First-principles data

MnSc<sub>4</sub>Se<sub>7</sub> (#8) was studied in HSE, where its calculated least direct gap equals 1.53 eV.
Na<sub>6</sub>InCl<sub>8</sub> (#225) was studied in HSE, where its calculated least direct gap equals 1.18 eV.
Na<sub>3</sub>Sc<sub>3</sub>GeO<sub>8</sub> (#166) was studied in HSE, where its calculated least direct gap equals 4.69 eV and its calculated band gap with spin-orbit coupling equals 4.67 eV.
Rb<sub>2</sub>NaAl<sub>3</sub>F<sub>12</sub> (#166) was studied in r²SCAN, where its calculated least direct gap equals 7.87 eV.
LiMnF<sub>4</sub> (#109) was studied in HSE, where its calculated least direct gap equals 4.01 eV.
MgNiO<sub>2</sub> (#166) was studied in r2SCAN+U, where its calculated least direct gap equals 4.07 eV.
Within HSE, Li<sub>3</sub>B<sub>4</sub>O<sub>6</sub>N (#146) is found to have a calculated least direct gap of 8.96 eV.
CaFe2O4-type BaDy<sub>2</sub>S<sub>4</sub> was studied in HSE (remark: 4f levels left out), where its calculated least direct gap equals 2.58 eV.
Within HSE, Zn3AsP (I41/acd) is found to have a calculated least direct gap of 1.17 eV.
ZnSb<sub>4</sub>O<sub>9</sub> (#13) was studied in HSE, where its calculated least direct gap equals 3.72 eV, its density equals 6.24 g/cm³ and its energy above competing phases equals 103 meV/atom.
TlInF<sub>4</sub> (#15) was studied in HSE, where its calculated least direct gap equals 4.00 eV, its calculated band gap with spin-orbit coupling equals 3.95 eV and its calculated least direct gap with spin-orbit coupling equals 3.95 eV.
Li<sub>2</sub>ZnGeO<sub>4</sub> (#7) was studied in r2SCANh, where its calculated least direct gap equals 4.83 eV, its calculated band gap with spin-orbit coupling equals 4.83 eV, its density equals 4.19 g/cm³ and its energy above competing phases equals -37 meV/atom.
orthorhombic SrPbO3 (Pnma) was studied in GGA-PBE, where its calculated least direct gap equals 0.83 eV. As measured, it has a band gap of 1.76 eV (optical).
Within HSE, CaHfO<sub>3</sub> (#140) is found to have a calculated least direct gap of 5.82 eV, a calculated band gap with spin-orbit coupling of 5.69 eV and a calculated least direct gap with spin-orbit coupling of 5.69 eV.
PuGeF<sub>6</sub> (#225) was studied in HSE, where its calculated least direct gap equals 2.79 eV.
CBrF<sub>3</sub> (#14) was studied in HSE, where its calculated least direct gap equals 6.52 eV and its calculated band gap with spin-orbit coupling equals 6.42 eV.
Li<sub>2</sub>PbGeS<sub>4</sub> (#121) (structure from r2SCAN relaxation) was studied in HLE17, where its calculated least direct gap equals 2.95 eV.
Within HSE, LiPtInO<sub>4</sub> (#74) is found to have a calculated least direct gap of 3.39 eV, a calculated band gap with spin-orbit coupling of 3.39 eV and a calculated least direct gap with spin-orbit coupling of 3.39 eV.
Na<sub>3</sub>AlTe<sub>3</sub> (#62) was studied in HSE, where its calculated least direct gap equals 1.89 eV and its calculated band gap with spin-orbit coupling equals 1.86 eV.
Mn<sub>3</sub>Cr<sub>2</sub>Si<sub>3</sub>O<sub>12</sub> garnet was studied in HSE, where its calculated least direct gap equals 4.68 eV.
(NH4)2SiF6 (Fm-3m) was studied in HSE, where its calculated least direct gap equals 9.08 eV.
ZnPu2F8 (C2/m) was studied in HSE, where its calculated least direct gap equals 3.78 eV.
Within r2SCAN+rVV10, monoclinic K₃S₆UY₂ (C2/m) is found to have a calculated least direct gap of 0.19 eV and a calculated band gap with spin-orbit coupling of 0.00 eV.
Within HSE, monoclinic As₂FeNb₂Ru (Pm) is found to have a calculated least direct gap of 1.05 eV and a calculated band gap with spin-orbit coupling of 1.05 eV.
ordered CaMg<sub>1.5</sub>Zn<sub>0.5</sub>P<sub>2</sub> (#164) was studied in LAK, where its calculated least direct gap equals 1.76 eV.
Within HSE, alpha-Sn<sub>2</sub>P<sub>2</sub>O<sub>7</sub> is found to have a calculated least direct gap of 4.55 eV, a calculated band gap with spin-orbit coupling of 4.45 eV and a calculated least direct gap with spin-orbit coupling of 4.52 eV.
Within HSE, Na<sub>5</sub>Gd<sub>4</sub>Si<sub>4</sub>O<sub>16</sub>F (#82) is found to have a calculated least direct gap of 6.55 eV.
Ca2NiTaO6 (P21/m) was studied in HSE, where its calculated least direct gap equals 0.69 eV.
KOsH2Br8 (P-1) was studied in r2SCAN+rVV10, where its calculated least direct gap equals 0.91 eV and its calculated band gap with spin-orbit coupling equals 0.70 eV.
Within HSE, KBrO<sub>4</sub> (#62) is found to have a calculated least direct gap of 5.67 eV and a calculated band gap with spin-orbit coupling of 5.64 eV.
Within HSE, GeSi<sub>2</sub>O<sub>6</sub> (#5) is found to have a calculated least direct gap of 6.98 eV.
Within HSE, CdGeAsP (#9) is found to have a calculated least direct gap of 1.03 eV and a calculated band gap with spin-orbit coupling of 1.01 eV.